[r2SCAN+rVV10] C26H40FeN2O2 [#2]: energy above hull = 119 meV/atom, cohesive energy = 4.58 eV/atom, density = 1.41 g/cm³
[r2SCAN+rVV10] CaS2O3·6H2O [P-1]: energy above hull = 12 meV/atom, cohesive energy = 3.88 eV/atom, density = 1.98 g/cm³ [experiment: density = 1.872 g/cm³ (triclinic, 298 K)]
[r2SCAN+rVV10] monoclinic potassium hexabromostannate: energy above hull = 0.0 meV/atom, cohesive energy = 2.94 eV/atom, density = 3.90 g/cm³, formation energy with spin-orbit coupling = -1.359 eV/atom [experiment: formation enthalpy = -1214 kJ/mol (at 298 K, by solution calorimetry); K2SnBr6 (phase not stated): density = 3.78 g/cm³]
[r²SCAN] Si3As4 [#215]: energy above hull = 68 meV/atom, cohesive energy = 3.69 eV/atom, density = 4.22 g/cm³